{"compound": "Al4GaY5", "space_group": "P4/mmm", "method": "r2SCAN meta-GGA", "CIELAB lightness L*": 83, "CIELAB a*": -1, "CIELAB b*": 1, "chroma C*": 2}
{"compound": "Ga2Pt9Nb", "space_group": "P4/mmm", "method": "r2SCAN meta-GGA", "plasma frequency ω_p [eV]": 2.78, "RMS Fermi velocity [×10⁵ m/s]": 3.29, "product of resistivity and mean free path [×10⁻¹⁶ Ω m²]": 22.7, "lowest plasma frequency ω_p [eV]": 2.74, "max. plasma freq. [eV]": 2.87, "electrical resistivity times electron mean free path (ρ·λ) for transport along the best axis [×10⁻¹⁶ Ω m²]": 21.7}
{"compound": "Fm-3m LaTe(100)/R-3 CaSnO3(0001) interface", "method": "r²SCAN+rVV10 with HSE06 band edges", "remark": "this method failed a lab check: a barrier's change between two metals on one substrate", "electron injection barrier [eV]": -0.35, "hole injection barrier [eV]": 5.15}
{"compound": "Y2SeS2", "space_group": "Immm", "system": "at 600 K", "method": "r²SCAN+rVV10", "third-order anharmonic force in classically sampled thermal configurations as a percent of the harmonic force": 24, "percentage contribution of four-phonon processes to the scattering of heat-carrying phonons": 24, "percentage of κ_lat carried by phonon coherences": 4}
{"compound": "2H-gallium arsenide", "system": "(11-20) in-plane biaxial strain of +3%", "method": "DFT-LDA", "remark": "without LO-TO splitting", "maximum zone-center phonon frequency (no LO-TO splitting) [cm⁻¹]": 259, "measured": "GaAs (P63mc): highest zone-centre phonon 267 cm⁻¹ (nanostructure, Raman scattering at room temperature)"}
{"compound": "yttrium carbodiimide", "space_group": "R-3c", "system": "manganese dopant on an yttrium site", "method": "r²SCAN with HSE06 band edges", "zero-phonon line (ZPL) for electron capture at q = 0 [eV]": 3.21, "reorganization energy for electron capture by the q = 0 defect [eV]": 1.06, "average phonon energy for electron capture in charge state 0 [meV]": 78, "lower limit of the Huang-Rhys parameter for electron capture at q = 0": 13.5, "classical activation energy for non-radiative electron capture by a centre of charge 0 [eV]": 1.10, "peak emission energy E_em for electron capture at charge 0 (if radiative) [eV]": 2.15}
{"compound": "Pt2B", "space_group": "P4/mmm", "method": "MACE-MPA-0 (machine-learned potential)", "compression modulus [GPa]": 265}
{"compound": "SnZnHfMg", "space_group": "Pmmm", "method": "r2SCAN meta-GGA", "stiffness matrix element C44 [GPa]": 57.7, "stiffness matrix element C55 [GPa]": 57.4, "stiffness matrix element C66 [GPa]": 62.7}
{"compound": "Ta2NbV3C3", "space_group": "P3m1", "method": "DFT (PBEsol)", "volume [Å³/atom]": 12.2}
{"compound": "ScAuBaTe3", "space_group": "Pnma", "method": "r²SCAN+rVV10", "volume [Å³/atom]": 30.4}
{"compound": "Sn3Ir2Ca2", "space_group": "C2/m", "method": "r2SCAN meta-GGA", "calcium 3d density of states at the Fermi energy per eV per calcium atom": 0.25, "iridium 5d density of states at the Fermi energy per eV per iridium atom": 0.35, "tin 5s density of states at the Fermi energy per eV per tin atom": 0.047, "tin 5p density of states at the Fermi energy per eV per tin atom": 0.27}
{"compound": "C7H4Cl2Se", "space_group": "P21/m", "method": "PBEsol+D3(BJ)", "remark": "doubtful", "harmonic mean of the directional hole effective masses [m_e]": 5.091}